DFT results

compound & space group & observed & theory & volume [Å³/atom] \\
\hline
BaTiF6 & R-3, #148 & - & r2SCAN & 16 \\
KCu2PS4 & I-42m, #121 & - & HSE06+D3 & 19 \\
Ta2Zn4N & P3, #143 & - & r2SCAN & 14 \\
Sc3CuSi2 & Pnma & - & r2SCAN & 18 \\
Y4S4TeSe & C2/m & - & PBEsol & 28 \\
Rb2KRhF6 & Fm-3m & volume 17.48 Å³/atom (diffraction) & r2SCAN & 18 \\
Heusler TmAu2In & - & volume 20.14 Å³/atom (diffraction) & r2SCAN & 20 \\
A15 Nb3Ir & - & volume 16.92 Å³/atom (diffraction) & revTPSS & 17 \\